Calculated properties

Q: What does r²SCAN give for tetragonal CsTiF₄ (space group P4/mmm, tetragonal)?
A: The largest atomic moment is 0.68 μB, the magnetisation is 0.00 T and the lead of parallel spins over the best other order is -32 meV per magnetic atom.

Q: What does PBEsol+DMFT at 600 K with a fixed double counting, paramagnetic give for hexagonal La₂Co₂I (space group P6₃/mmc, hexagonal) (double counting: fixed, kelvin: 600)?
A: The paramagnet's gap by DMFT is 0.0 eV, the mass enhancement by DMFT is 1.3, the electronic heat capacity coefficient γ by DMFT, per formula unit is 13.7 mJ/(mol K²), the paramagnet's largest lasting local moment along one axis by DMFT is 0.4 μB and the largest instantaneous local moment along one axis by DMFT is 1.50 μB.

Q: What does r²SCAN+U give for Be2MnF6 (space group C2)?
A: The density is 2.73 g/cm³ and the energy above competing phases is 60 meV/atom.

Q: What does r²SCAN, of the electrons alone, at long wavelengths give for Ac2O2(C4O4) (space group C2/m)?
A: The birefringence is 0.283 and the refractive index is 1.891.

Task: estimate the r²SCAN+U result for triclinic CaFeF₆ (space group P1̄, triclinic).
Answer: density 3.17 g/cm³

Task: estimate the PBE result for hexagonal BaPd₅ (space group P6/mmm, hexagonal).
Answer: density 9.35 g/cm³, energy above competing phases -44 meV/atom, cohesive energy 3.76 eV/atom and states at Fermi level 1.00 per eV per atom
Experimentally, it has a density of 9.66 g/cm³ (CaCu5 type, X-ray density, X-ray powder diffraction).

Task: estimate the r²SCAN result for tetragonal BaCuN (space group P4₂/mmc, tetragonal).
Answer: magnetic moment 0.00 μB per atom

Task: estimate the r²SCAN+rVV10 result for triclinic MoO₂(OH) (space group P1, triclinic).
Answer: static dielectric constant 13.3

Task: estimate the HSE06@PBE result for nitratine (NaNO3) (space group R-3c).
Answer: calculated band gap 5.22 eV

Q: What does r²SCAN+rVV10 give for K2AuBi (space group Cmcm)?
A: The density is 5.87 g/cm³, the energy above competing phases is -23 meV/atom and the cohesive energy is 2.54 eV/atom.

Task: estimate the HSE06 result for trigonal Cs₂NaIrF₆ (space group P3̄m1, trigonal).
Answer: calculated least direct gap 4.80 eV

Q: What does r²SCAN give for anti-La2O3-type Mg₃Sb₂ (-1.5% biaxial strain in the (0001) plane)?
A: The lattice constant a is 4.499 Å, the lattice constant c is 7.296 Å, the density is 4.108 g/cm³, the mean distance to the nearest neighbour is 2.852 Å, the shortest distance from Sb to its first shell of neighbours is 2.795 Å and the longest distance from Sb to its first shell of neighbours is 3.083 Å.
As measured, unstrained Mg3Sb2 (P-3m1) has a density of 4.09 g/cm³. As measured, unstrained Mg3Sb2 (trigonal, CaAl2Si2-type, P-3m1) has a = 4.562, c = 7.229 Å (299.45 K, synchrotron powder XRD).